Calculated properties

When Rb3YF6 (I4/mmm) is measured, the volume is 20.16 Å³/atom (diffraction). Rb3YF6 (I4/mmm, tetragonal) was studied in r2SCAN, where its atomic volume equals 23.5 Å³ per atom.
Within HSE06, an interstitial P atom (P_{i}) in α-silicon nitride (P31c, trigonal) (remark: further charges may be stable) is found to have an E(0/-) - E_VBM of 3.39 eV, an E_CBM - E(0/-) of 2.75 eV, an E(-/3-) - E_VBM of 4.87 eV and an E_CBM - E(-/3-) of 1.26 eV.